Simulation summary

Ta2Mo2Se7Te in Pm, neutral antisite molybdenum on the tantalum sublattice (MoTa) (next to 4 Se and 2 Te), supercell of 24 atoms by SG4 -> DOS within ~0.4 eV of EF 0.520 states/eV per atom
PtFe in Pmma by HISS -> DOS within ~0.4 eV of EF 0.382 states/eV per atom, spin polarization ratio near the Fermi energy -44.53 %, largest on-site spin moment 3.458 μ_B [experiment: PtFe (P4/mmm): ordered moment = 2.8 μB (for Fe, by neutron diffraction, on a bulk sample)]
Ti2Sn in P63/mmc, magnesium incorporated on the titanium sublattice (MgTi) (11-fold site), 1/24 substitution by HSE -> DOS within ~0.4 eV of EF 0.505 states/eV per atom
Mo3VSe8 in Pmm2, sulfur incorporated on the selenium sublattice (S_Se) (site 2 of 4), doped with 6.25% sulfur by BEEF-vdW -> DOS within ~0.4 eV of EF 0.357 states/eV per atom
Y3Au2Al3 in P31m, nickel incorporated on the gold sublattice (NiAu), 1/6 substitution by r²SCAN -> DOS within ~0.4 eV of EF 0.589 states/eV per atom
ZrNbHg6 in Amm2 by GGA-PBEsol -> DOS within ~0.4 eV of EF 0.637 states/eV per atom
TaAsO in P21/c by r²SCAN -> DOS within ~0.4 eV of EF 0.334 states/eV per atom
Ba5Ga2Bi5 in C2/m by LDA -> DOS within ~0.4 eV of EF 0.423 states/eV per atom
Ta3FeS6 in P6322, ruthenium incorporated on the iron sublattice (RuFe), 1/4 substitution by r²SCAN -> DOS within ~0.4 eV of EF 0.392 states/eV per atom, spin polarization ratio near the Fermi energy -32.70 %, net μ_spin per cell 11.59 μ_B, largest on-site spin moment 3.381 μ_B
Pd3Cd in R-3m by GGA-PBEsol -> DOS within ~0.4 eV of EF 0.856 states/eV per atom, maximum phonon frequency at Γ (simulation cell) 209.4 cm-1
TaWV2S8 in Pmm2 by r2SCAN+D3(BJ) -> DOS within ~0.4 eV of EF 0.276 states/eV per atom, spin polarization ratio near the Fermi energy -28.04 %, largest on-site spin moment 1.249 μ_B
Pd4Cd3 in R-3, constrained to the Pd4In3 lattice by GGA-PBEsol -> DOS within ~0.4 eV of EF 0.380 states/eV per atom, c11 183.5 GPa, c12 97.34 GPa, c13 71.84 GPa, c33 220.6 GPa, c44 13.42 GPa
MgY3O in C2/m, C substituting for O, 1 in 7 by GGA-PBEsol -> DOS within ~0.4 eV of EF 0.785 states/eV per atom
Nb5Mo5Si6 in P1 by HSE12s -> DOS within ~0.4 eV of EF 0.458 states/eV per atom
Hf4MoGe3 in I4/mcm by HSE -> DOS within ~0.4 eV of EF 0.355 states/eV per atom
Si7C in Cm by HSE -> DOS within ~0.4 eV of EF 0.033 states/eV per atom
HfZrCTe in P63mc, iodine incorporated on the tellurium sublattice (ITe), 1/8 substitution by r2SCAN+D3(BJ) -> DOS within ~0.4 eV of EF 0.278 states/eV per atom
NbWMo2Si8 in I4/mmm, neutral Mo vacancy, 24-atom cell by HSE -> DOS within ~0.4 eV of EF 0.223 states/eV per atom
SrLi3 in Pm-3m by SCAN -> DOS within ~0.4 eV of EF 0.750 states/eV per atom
GeSn11 in P31m, under +1.5% shear between [0001] and [1-100] by r²SCAN -> DOS within ~0.4 eV of EF 0.059 states/eV per atom, strain energy Es 0.510 meV atom⁻¹, τ 0.318 GPa
Hf4C2SiGe in P-6m2 by r²SCAN -> DOS within ~0.4 eV of EF 0.343 states/eV per atom
Hf3Ti5N8 in R-3m by r²SCAN -> DOS within ~0.4 eV of EF 0.378 states/eV per atom
ScRh6As4 in P-6m2 by r2SCAN+rVV10 -> DOS within ~0.4 eV of EF 0.507 states/eV per atom
Ti2SiMoC4 in P3m1 by HSE -> DOS within ~0.4 eV of EF 0.259 states/eV per atom